Table 7. Atomic electron affinity of some elements
Element	EA (kJ/mol)
Xe	unbound
Na	53